First-principles data

Compound  Space group  System  observed  Functional  Result
Hf2ZrZn  P2/m, no. 10  -  -  r2SCAN  hull distance 34 meV/atom; cohesive energy 5.10 eV/atom; density of states at the Fermi energy 0.57 per eV per atom; bare Sommerfeld coefficient 5.32 mJ/(mol K²); mass density 10.43 g/cm^3; formation energy per atom including spin-orbit coupling -0.131 eV/atom
Sc3Fe4P4  Immm  -  -  r2SCAN  hull distance 73 meV/atom; cohesive energy 4.97 eV/atom; density of states at the Fermi energy 0.57 per eV per atom; bare Sommerfeld coefficient 14.9 mJ/(mol K²); mass density 5.21 g/cm^3
TbRhIn5  P4/mmm, no. 123  -  -  r2SCAN  hull distance 0.0 meV/atom; density of states at the Fermi energy 0.29 per eV per atom; bare Sommerfeld coefficient 4.76 mJ/(mol K²); mass density 8.71 g/cm^3
spinel Ni2GeO4  -  -  -  r2SCAN+U+rVV10, quasi-harmonic to first order, at constant pressure, with the electrons' part, if any  C_p(300 K) from r2SCAN+U 130.2 J/(mol K)
TiAg2Au  I4/mmm, no. 139  -  -  PBEsol+DMFT  electronic specific heat coefficient C_el/T 15.924 mJ/(mol K²)
LaCoC  P21/c, no. 14  -  -  r2SCAN  hull distance 25 meV/atom; cohesive energy 5.63 eV/atom; density of states at the Fermi energy 0.19 per eV per atom; bare Sommerfeld coefficient 1.35 mJ/(mol K²); mass density 7.46 g/cm^3
2H-Ag  -  -  Ag (Fm-3m): density 10.5 g/cm³ (bulk), bulk modulus 103.6 GPa (single crystal, from (C11+2C12)/3, ultrasonic); Ag (fcc, Fm-3m): heat capacity 25.1 J/(mol K) (293 K)  r2SCAN  density at 300 K 10.15 g/cm^3; static-lattice bulk modulus 102 GPa; incompressibility at 0 K 100 GPa; incompressibility at 300 K 93 GPa; constant-pressure heat capacity at 300 K 25.7 J/(mol K); heat capacity per unit mass at 300 K 0.239 J g⁻¹ K⁻¹
SrGe2P2  R-3m  -  -  r2SCAN+rVV10  S_vib(50 K) 15.5 J/(mol K); S_vib(100 K) 53.5 J/(mol K); S_vib(200 K) 118.0 J/(mol K); S_vib(298 K) 163.0 J/(mol K); S_vib(600 K) 247.0 J/(mol K); S_vib(1000 K) 310.0 J/(mol K)
TlBa2Cu2AmO7  Pmm2, no. 25  -  -  r2SCAN  hull distance 31 meV/atom; cohesive energy 4.75 eV/atom; density of states at the Fermi energy 0.19 per eV per atom; bare Sommerfeld coefficient 5.9 mJ/(mol K²); mass density 8.37 g/cm^3; formation energy per atom including spin-orbit coupling -1.981 eV/atom
La2NiGa7  P4mm, no. 99  -  -  r2SCAN  hull distance 15 meV/atom; cohesive energy 3.88 eV/atom; density of states at the Fermi energy 0.22 per eV per atom; bare Sommerfeld coefficient 5.1 mJ/(mol K²); mass density 7.04 g/cm^3
Hf2PS  R3m, no. 160  -  -  r2SCAN  hull distance 159 meV/atom; cohesive energy 6.17 eV/atom; density of states at the Fermi energy 0.57 per eV per atom; bare Sommerfeld coefficient 5.40 mJ/(mol K²); mass density 9.88 g/cm^3; formation energy per atom including spin-orbit coupling -1.400 eV/atom
Ag2F5  P-1, no. 2  -  -  r2SCAN  C_v(50 K) 43.4 J/(mol K); C_v(100 K) 86.8 J/(mol K); C_v(200 K) 132.3 J/(mol K); C_v(298 K) 151.2 J/(mol K); C_v(600 K) 168.0 J/(mol K); C_v(1000 K) 172.2 J/(mol K)
Y6SbP2S3  C2/m, no. 12  -  -  r2SCAN  hull distance 46 meV/atom; cohesive energy 5.57 eV/atom; density of states at the Fermi energy 0.30 per eV per atom; bare Sommerfeld coefficient 8.6 mJ/(mol K²); mass density 4.84 g/cm^3; formation energy per atom including spin-orbit coupling -1.999 eV/atom
Ru2AuAl3  Cmmm, no. 65  -  -  r2SCAN  hull distance 0.0 meV/atom; cohesive energy 5.17 eV/atom; density of states at the Fermi energy 0.17 per eV per atom; bare Sommerfeld coefficient 2.46 mJ/(mol K²); mass density 9.57 g/cm^3; formation energy per atom including spin-orbit coupling -0.714 eV/atom
Rb7N12Se  R-3, no. 148  -  -  r2SCAN  hull distance 37 meV/atom; cohesive energy 3.57 eV/atom; density of states at the Fermi energy 0.38 per eV per atom; bare Sommerfeld coefficient 18.0 mJ/(mol K²); mass density 3.22 g/cm^3
Nb10Ge6S  P-31m, no. 162  -  -  r2SCAN  hull distance 2 meV/atom; cohesive energy 5.95 eV/atom; density of states at the Fermi energy 0.46 per eV per atom; bare Sommerfeld coefficient 18.4 mJ/(mol K²); mass density 8.30 g/cm^3
ScMg2Ga6  P6/mmm, no. 191  -  -  r2SCAN  hull distance 63 meV/atom; cohesive energy 2.97 eV/atom; density of states at the Fermi energy 0.34 per eV per atom; bare Sommerfeld coefficient 7.11 mJ/(mol K²); mass density 5.32 g/cm^3
Eu3Rh  Pnma, no. 62  -  -  r2SCAN  hull distance 0.0 meV/atom; cohesive energy 3.33 eV/atom; density of states at the Fermi energy 0.91 per eV per atom; bare Sommerfeld coefficient 8.56 mJ/(mol K²); mass density 7.52 g/cm^3
rock salt SrS  Fm-3m, no. 225  -  linear thermal expansion coefficient 14 10⁻⁶/K (rock salt, 298 K), heat capacity 48.7 J/(mol K) (298.15 K, evaluated compilation), standard entropy 16.3 cal/(mol K) (298.15 K, low-temperature calorimetry)  LDA  directionally averaged linear coefficient of thermal expansion (CTE) at 300 K 12.21 ppm/°C; heat-capacity-weighted average of the mode Grüneisen parameters at 300 K 1.413; C_p at 300 K 47.80 J/(mol K); S_298.15 66.04 J/(mol K)
LaCuAl3  I4mm, no. 107  -  -  r2SCAN  hull distance 0.0 meV/atom; cohesive energy 4.23 eV/atom; density of states at the Fermi energy 0.27 per eV per atom; bare Sommerfeld coefficient 3.20 mJ/(mol K²); mass density 4.80 g/cm^3
ScNb3Fe8  R3m, no. 160  -  -  r2SCAN  hull distance 8 meV/atom; cohesive energy 5.11 eV/atom; density of states at the Fermi energy 0.79 per eV per atom; bare Sommerfeld coefficient 22.3 mJ/(mol K²); mass density 7.69 g/cm^3
YCo2In (0 0 1) surface  Pmma, no. 51  t_film = 14.1 Å  -  PBEsol+DMFT  electronic specific heat coefficient C_el/T 34.928 mJ/(mol K²)
Sc5Zr  Cm  -  -  r2SCAN  hull distance 9 meV/atom; cohesive energy 4.30 eV/atom; density of states at the Fermi energy 0.90 per eV per atom; bare Sommerfeld coefficient 12.66 mJ/(mol K²); mass density 3.56 g/cm^3
SrMg2Pt3  P6/mmm, no. 191  -  -  r2SCAN  hull distance 77 meV/atom; cohesive energy 4.54 eV/atom; density of states at the Fermi energy 0.41 per eV per atom; bare Sommerfeld coefficient 5.76 mJ/(mol K²); mass density 10.29 g/cm^3; formation energy per atom including spin-orbit coupling -0.801 eV/atom